Computed values

With r²SCAN+rVV10, we obtain for Ag2GeS3 (space group Cmc2_1) a density of 4.85 g/cm³ and a cohesive energy of 3.55 eV/atom. Measurements on Ag2GeS3 (Cmc21) find a density of 4.82 g/cm³ (orthorhombic, experimental).
With PBE+D3(BJ), we obtain for a 2D sheet of ordered Sb2Se1.5S1.5 (space group P2/m) (layer number N = 1) a cleavage energy of 0.38 J/m2.
Calculations on Ga3AlSb4 (space group I-42m) with r²SCAN+rVV10 with independent particles and HSE06's gap yield an electronic permittivity by independent particles of 12.53, a spread of the onset of absorption between polarisations of 0.01 eV and an absorption coefficient at 589 nm of 7.40 per μm.
With r²SCAN+rVV10, we obtain for PH4Br (space group P4/nmm) a formation energy of -0.23 eV/atom. As measured, PH4Br (P4/nmm) has a formation enthalpy of -29.5 kcal/mol, or -0.213 eV/atom (relative to white phosphorus).
With CHGNet 0.3.0 (machine-learned potential), we obtain for ordered Sn0.5Si0.5O2 (space group Cmmm) (lattice fixed to that of SnGeO4) a lowest optical phonon at the zone centre (negative if imaginary) of 120.1 cm⁻¹.
Calculations on TlYCl2F2 (space group P4/mmm) with DFT-r2SCAN yield a density of 4.16 g/cm³ and a cohesive energy of 4.69 eV/atom.
Calculations on Ga4As2O9 (space group P321) with r²SCAN+rVV10 yield a volume of 12.0 Å³/atom.
With HSE06@PBE, we obtain for neutral antisite Si on the Mg sublattice (6-fold site) in SnMg4SiO8 (space group P2/m) (periodic cell with 28 atoms) a calculated widest gap near the Fermi level of 3.085 eV and a calculated gap between filled and empty levels of 2.080 eV.
With DFT-PBE, we obtain for SrSiN2 (space group P21/c) a formation energy of -1.16 eV/atom.
With DFT-r2SCAN, we obtain for IrAcH3 (space group Pm-3m) a calculated band gap of 0.00 eV.
With r²SCAN+rVV10, we obtain for HgSiSe3 (space group I-42d) a calculated least direct gap of 1.49 eV.
Calculations on Cd6Nb6O19Se2 (space group I-42d) with DFT-r2SCAN yield a magnetic moment of 0.00 μB/atom.
Calculations on Cu2TaTi (space group Fm-3m) with DFT-PBEsol yield a formation energy of 0.08 eV/atom.
With DFT-r2SCAN, we obtain for Ga2Se3 (gallium(III) selenide) (space group R3m) a density of 5.16 g/cm³, an energy above competing phases of 83 meV/atom and a cohesive energy of 3.27 eV/atom. Measurements on Ga2Se3 (phase not stated) find a cohesive energy of 3.37 eV per atom (heats of formation).
Calculations on Si (silicon) (P = 2 GPa) with r²SCAN+rVV10 yield a volume of 19.6 Å³/atom. When Si (Fd-3m) at ambient pressure is measured, the volume is 20.02 Å³/atom (diffraction).
With r²SCAN+U, at the ground state's structure, we obtain for CsBaI3 (space group Cmcm) an estimated depth of Eu²⁺'s 5d level below the conduction band of 0.79 eV.
With DFT-r2SCAN, we obtain for KSbS2 (space group C2/c) an energy given off on taking up O2 of 4.51 eV per molecule and a mass that the first step takes up as O2 of 7.1 %.
With vdW-DF, we obtain for AlCuTi2 (space group P4/mmm) a calculated band gap of 0.00 eV.
Calculations on MoCrLi2O4 (space group Pmc2_1) with r²SCAN+rVV10 yield a density of 5.27 g/cm³, an energy above competing phases of 134 meV/atom, a cohesive energy of 5.21 eV/atom and a states at Fermi level of 0.05 per eV per atom.
Calculations on RbMgF3 (rubidium magnesium fluoride) (space group P6_3/mmc) with DFT-r2SCAN yield a volume of 14.3 Å³/atom.
Calculations on Mn3Ca2Sb2O12 (space group R3) with DFT-r2SCAN yield a formation energy of -2.20 eV/atom.
With PET-OMAD-S (machine-learned potential), we obtain for Al2GaAs3 (space group P3m1) a shear modulus (Hill average) of 36.54 GPa, a Young's modulus (Hill average) of 92.54 GPa, a Poisson's ratio (Hill average) of 0.266, a Vickers hardness (empirical estimate) of 5.518 GPa, a longitudinal speed of sound in a polycrystal of 5.213 km/s and a transverse speed of sound in a polycrystal of 2.943 km/s.
Calculations on H-phase AlTi2C with CHGNet 0.3.0 (machine-learned potential) yield a volume of 13.9 Å³/atom.
Calculations on double perovskite OsCrCa2O6 (transition: Curie) with r²SCAN+rVV10 fit to orders, Monte Carlo yield a Curie temperature by the fit to orders of 391 K.
Calculations on MnScB2 (space group Pnma) with DFT-r2SCAN yield a magnetic moment of 0.00 μB/atom.
With r²SCAN+rVV10, we obtain for NaSnBr3 (sodium tin bromide) (space group P31c) a volume of 31.7 Å³/atom.
With DFT-PBEsol, we obtain for CaLiN (space group Pnma) (-2% (001) biaxial strain) a lowest optical phonon at the zone centre (negative if imaginary) of 120.7 cm⁻¹, a mean electronic relative permittivity of 5.908 and a long-wavelength refractive index (mean over directions) of 2.431.
Calculations on AuCu3-type YIn3 (space group Pm-3m) with DFT-PBEsol yield a lowest optical phonon at the zone centre (negative if imaginary) of 94.42 cm⁻¹, an electron-phonon coupling constant λ of 0.473 and an electrons' mean free path at 300 K of 9.609 nm.
With DFT-r2SCAN, we obtain for ZnMo2N (space group P-6m2) a magnetic moment of 0.00 μB/atom.
With DFT-r2SCAN, we obtain for AuLiS (space group Fddd) a density of 6.85 g/cm³, an energy above competing phases of -6 meV/atom and a cohesive energy of 3.48 eV/atom.
Calculations on Y2Sc4TlPbC2 (space group I4/mmm) with anisotropic Eliashberg theory in r²SCAN yield a superconducting temperature by anisotropic Eliashberg theory in r2SCAN of 0.0 K.
With DFT-r2SCAN, we obtain for GaGeSiAs (space group R3m) an electronic permittivity by r2SCAN of 12.60.